DFT-PBE run on GdO(OH) in Pmn21, compare: structure finished: volume per atom (PBE) = 11.63 A^3/atom, energy of formation calculated with the PBE functional = -2.546 eV/atom, PBE maximum on-site magnetic moment = 6.81 μB
DFT-PBE run on LaRu3B2 in P6/mmm, compare: mixture finished: volume per atom (PBE) = 13.72 A^3/atom, energy of formation calculated with the PBE functional = -0.397 eV/atom [experimental value: volume = 13.63 Å³/atom (diffraction)]
DFT-PBE run on NaCo(CO3)2 in R-3, compare: mixture finished: volume per atom (PBE) = 10.13 A^3/atom, energy of formation calculated with the PBE functional = -1.373 eV/atom